Within DFT-r2SCAN, LiAgNp2O2Te2 (P-4m2) is found to have a maximum local spin magnetic moment μ$_{spin}$ within a sphere of 3.37 Bohr magnetons.
Al6P3As2Sb (Pmm2) was studied in PET-MAD-S 1.6 (machine-learned potential), where its volume per atom equals 22.7 Å³ per atom.
Within AMSET without the carriers' screening of phonons (r2SCAN's bands fitted to HSE06's, with spin-orbit coupling), Sr2SiS4 (P21/m) is found to have a POP share of the total hole scattering rate at 600 K (pure crystal) of 98 %, an AMSET peak σS² along the most favorable axis divided by σS² along the least favorable axis at equal p-type doping and 600 K of 30.6, a maximum p-type power factor along the best axis at 600 K from AMSET of 6.4 μW/(cm K²), a p-type conductivity at p = 10¹⁹ cm⁻³ and 600 K (AMSET) of 2 S/cm and an AMSET carrier mobility at a p-type doping level of 10¹⁹ cm⁻³ and T = 600 K of 1 cm2/V·s.
orthorhombic CaMgSr$_{2}$ (Imm2, No. 44) was studied in DFT-r2SCAN, where its cohesive energy E$_{c}$ equals 1.83 eV atom⁻¹ and its density ρ equals 2.28 g/cm3.
Within DFT-r2SCAN, triclinic BiO$_{4}$Zr (P-1, No. 2) is found to have a static ε$_{r}$ of 29.4.
Within PET-MAD-S 1.6 (machine-learned potential), PbC2Si5 (Cm) (remark: doubtful: it relaxed to a cell whose proportions differ from the given one's by over 8%) is found to have an E$_{form}$ of 0.45 eV atom⁻¹.
Within r2SCAN+rVV10, Nb2S (P4/nmm) is found to have an interband contribution to ε$_{2}$ at 3 eV of 13 and an interband contribution to ε$_{2}$ at 5 eV of 12.
monoclinic AsPSb$_{2}$Sr$_{6}$ (P2$_{1}$/c, No. 14) was studied in r2SCAN+rVV10, where its ω$_{max}$ equals 268 cm⁻¹, its highest LO phonon frequency at Γ equals 268 cm⁻¹, its average phonon frequency ⟨ω⟩ equals 114 cm⁻¹, its Debye characteristic temperature from the first moment of the phonon spectrum equals 219 K, its largest gap in the vibrational density of states (VDOS) equals 29 cm⁻¹ and its vibrational energy at 0 K equals 21.2 meV per atom.
Within r2SCAN+U, Ni7UO2(BO4)2(BO3)2 (Pnnm) is found to have an E$_{form}$ of -2.07 eV atom⁻¹.
Within r2SCAN+U, rhombohedral Fe$_{3}$H$_{6}$KO$_{14}$Se$_{2}$ (R-3m, No. 166) (remark: without LO-TO splitting) is found to have a top zone-centre optical mode of 3581 cm⁻¹.
In experiments on unstrained Cu5S7Sn2 (C2), the volume is 19.59 Å³/atom (293 K, diffraction). Within WC, monoclinic Cu$_{5}$S$_{7}$Sn$_{2}$ (C2, No. 5) (-1.2% biaxial strain in the (100) plane) is found to have a volume per atom of 19.2 Å³ per atom.
Within r2SCAN+rVV10, K3Au3As2 (R-3m) (at 300 K) is found to have a frequency at which the normalised accumulated lattice thermal conductivity for 100 nm crystallites reaches 50% of 25 cm⁻¹ and a frequency at which the normalised accumulated lattice thermal conductivity for 100 nm crystallites reaches 90% of 119 cm⁻¹.
RhPdCu (P4/nmm) was studied in DFT-r2SCAN, where its plasma frequency ω$_{p}$ equals 5.21 eV, its rms Fermi velocity ⟨v_F²⟩^(1/2) equals 3.57 ×10⁵ m/s, its λ × ρ$_{0}$ equals 7.48 ×10⁻¹⁶ Ω m², its ω$_{p}$,min equals 4.52 eV, its plasma frequency along the direction where it is highest equals 5.52 eV and its resistivity scaling figure of merit ρλ for the best axis equals 6.52 ×10⁻¹⁶ Ω m².
Within DFT-r2SCAN, orthorhombic Ag$_{4}$Sc$_{2}$Si$_{4}$Y (Immm, No. 71) is found to have a stiffness coefficient c$_{44}$ of 67.4 GPa, a stiffness coefficient c$_{55}$ of 53.0 GPa and a stiffness coefficient c$_{66}$ of 79.6 GPa.
cubic AlFeHfIr (F-43m, No. 216) was studied in DFT-r2SCAN, where its one-dimensional r.m.s. amplitude of vibration of hafnium atoms at 0 K equals 0.026 Å, its one-dimensional r.m.s. amplitude of vibration of iron atoms at 0 K equals 0.038 Å, its one-dimensional r.m.s. amplitude of vibration of iridium atoms at 0 K equals 0.026 Å and its one-dimensional r.m.s. amplitude of vibration of aluminum atoms at 0 K equals 0.047 Å.
Within DFT-r2SCAN, Sc5Al2As (I4/mcm) is found to have a net magnetization of 0.00 μB/atom.
Within DFT-r2SCAN, tetragonal MoNb$_{2}$Sn (P4$_{2}$/mmc, No. 131) is found to have a highest phonon energy ħω_max of 33 meV.
Zn2TaMoO6 (P21/m) was studied in r2SCAN+U and HSE06, where its ω$_{LO}$,max equals 746 cm⁻¹.
orthorhombic MoRhRuW (Pmmm, No. 47) was studied in DFT-r2SCAN, where its resistivity–mean free path product along the worst axis equals 6.60 ×10⁻¹⁶ Ω m².
Within DFT-HSE06, the Zn$_\text{Al}$ defect in glassy Al$_{2}$SiO$_{5}$ (remark: this method failed its lab check; a learned potential made the glass; HSE06 spreads holes too much in silica; the carrier often lies away from the defect) is found to have a standard deviation over sites of the 0/-1 transition level above the valence band edge of 0.33 eV.
Within DFT (LDA), monoclinic AtBiS (P2$_{1}$/m, No. 11) is found to have a lowest zone-center optical phonon frequency (negative if imaginary) of 36.59 cm⁻¹.
Within r2SCAN+U, BFeMnO4 (Pnma) is found to have a stiffness coefficient c$_{44}$ of 41.3 GPa, a stiffness coefficient c$_{55}$ of 82.8 GPa and a stiffness coefficient c$_{66}$ of 39.9 GPa.
C6H14Ge3N2O6 (P21212) was studied in r2SCAN + SOC, where its spin splitting of the valence band equals 3 meV and its CB spin splitting equals 0.00 meV.
As measured, GaSe (epsilon (AB stacking), P-6m2) has a hole mass of 1.1 m_e (in the basal plane, 85 K, ARPES). As measured, GaSe (hexagonal, P63/mmc) has a hole mass of 0.2 m_e (along c). Within r2SCAN+rVV10, γ-GaSe is found to have a hole effective mass in the ab plane of 1.6 m_0 and a m*$_{h}$,∥c of 0.15 m_0.
a NaCl(100) [Fm-3m]/CaIn$_{2}$P$_{2}$(10-12) [P6$_{3}$/mmc] junction was studied in r2SCAN+rVV10 with HSE06 band edges, where its VBO (film relative to the substrate) equals -4.42 eV and its CBO (film relative to the substrate) equals 1.12 eV.
shcherbinaite (O$_{5}$V$_{2}$) (at 300 K) was studied in r2SCAN+rVV10, where its a-axis lattice thermal conductivity of a single 100 nm grain equals 8.5 W/m-K, its κ$_{L}$ along b in a single 100 nm grain equals 4.2 W/m-K and its lattice thermal conductivity κ$_{L}$ of an individual 100 nm crystallite along the c axis equals 3.1 W/m-K.
Within r2SCAN with HSE06 band edges, the Ge$_\text{i}$ defect in trigonal Ge$_{3}$O$_{8}$Si (P3$_{2}$21, No. 154) (in the growth that favours it most) (remark: further charges may be stable) is found to have a formation energy at the VBM for charge state +4 of -5.88 eV, a formation energy at the VBM for charge state +3 of -4.91 eV, a formation energy at the VBM for charge state +2 of -3.83 eV, a formation energy at the VBM for charge state +1 of -0.52 eV and a formation energy at the VBM for charge state 0 of 2.65 eV.
Within DFT-r2SCAN, tetragonal AuCo$_{2}$Ti (P4/mmm, No. 123) is found to have a μ_Ti of -0.71 Bohr magnetons and a μ_Co of 1.12 Bohr magnetons.
In3AlSe6 (R3) (+1.5% biaxial strain in the (0001) plane, other dimensions held) was studied in DFT-HSE06, where its calculated band gap equals 0.27 eV.
glassy arsenic-selenium-sulfur (39 at.% As, 21 at.% Se and 40 at.% S) was studied in r2SCAN+rVV10 (remark: a learned potential made the glass), where its density ρ equals 3.551 g/cm3, its tensile modulus equals 15.051 GPa, its average coordination number equals 2.390, its bond length (mean) equals 2.328 Å and its formation energy per atom equals -0.060 eV atom⁻¹.
Experimentally, Br3CsEu (Pnma) has an optical gap of 2.9 eV (powder, diffuse reflectance). Within DFT-HSE06, orthorhombic Br$_{3}$CsEu (Pnma, No. 62) is found to have a calculated smallest direct gap of 3.32 eV.
CFe2SiSm (Cmcm) was studied in DFT-r2SCAN, where its G-modulus equals 79 GPa and its tensile modulus equals 199 GPa.